Values from experiment

Q: What conventional cell volume has been measured for Hf(FeGe)6 (P6/mmm, Z = 1, powder X-ray diffraction)?
A: 178.3 Å³, or 13.72 Å³ per atom.